At the DFT (r2SCAN) level, a Ge3SiTi4(014) slab [P2_1/m] shows a γ_surf of 1.2 J/m2.
At the r2SCAN+U level, O5Ti2V [Cmcm] shows a formation energy ΔEcp relative to the most competing phases of 31 meV per atom and a DOS at the Fermi level of 0.13 per eV per atom.
According to r2SCAN+rVV10, CdSc2Se4 [Fd-3m] has an elastic stiffness C11 of 82.8 GPa, an elastic stiffness C12 of 58.8 GPa and an elastic stiffness C44 of 30.2 GPa.
According to rVV10, BiGeRbS4 [P2_1/c] has a V/N of 28 Å3/atom. Experiment gives BiGeRbS4 (P21/c) a volume of 27.41 Å³/atom (153 K, diffraction).
According to hybrid DFT (HSE06), an interstitial H atom (H_{i}) in Au2BaS4Sn [C222_1] (remark: further charges may be stable) has a charge-state transition level (−1/+1) referenced to the VBM of 1.05 eV and a charge-state transition level (−1/+1) under the CBM of 0.43 eV.
According to GW (G0W0@r2SCAN), MoO12Sc6 [R-3] has a calculated energy band gap of 4.1 eV.
According to hybrid DFT (HSE06), cristobalite-type BPO4 [I-4] (at 8 GPa) has a calculated minimum direct energy gap of 10.52 eV.
According to DFT (PBEsol), FeO8RuSr3 [R3m] has a N(E) within ~0.4 eV of EF of 0.610 states/eV per atom, a spin polarization near EF of -19.66 % and a maximum local spin moment of 0.500 μ_B.
At the HSE06 + SOC level, holes in kesterite Ag2Se4SiZn shows a 900 K Seebeck coefficient when doped to 1e+18 carriers per cubic centimeter of 773 uV/K, a 900 K Seebeck coefficient when doped to 1e+19 carriers per cubic centimeter of 574 uV/K, a 900 K Seebeck coefficient when doped to 1e+20 carriers per cubic centimeter of 377 uV/K and a 900 K Seebeck coefficient when doped to 1e+21 carriers per cubic centimeter of 185 uV/K.
At the r2SCAN+U level, FFeMoO4 [C2/c] shows a K0 of 40 GPa.
At the r2SCAN+rVV10 level, gamma-GeSe [P6_3mc] (at 600 K) shows a 3rd-order/2nd-order force ratio in percent for thermal displacements with classical statistics of 27, a Γ_4ph as a percentage of Γ_total for heat-carrying phonons of 12 and an off-diagonal contribution to lattice thermal conductivity in percent of 5.
According to r2SCAN with HSE06 band edges, a vacant O site (Va_{O}) in strontium vanadate fluorapatite (FO12Sr5V3) (site 6h at 0.53 0.13 0.25) (remark: further charges may be stable) has an E_ZPL (hole capture, initial charge +1) of 3.59 eV, a Franck–Condon shift for hole capture at charge +1 of 0.84 eV, a mean phonon energy ħω for hole capture at q = +1 of 80 meV, a S (Huang–Rhys, lower bound) for h⁺ capture at q = +1 of 10.6, a classical NMP hole-capture barrier (initial charge state +1) of 2.25 eV and an emission peak energy for radiative hole capture in charge state +1 of 2.75 eV.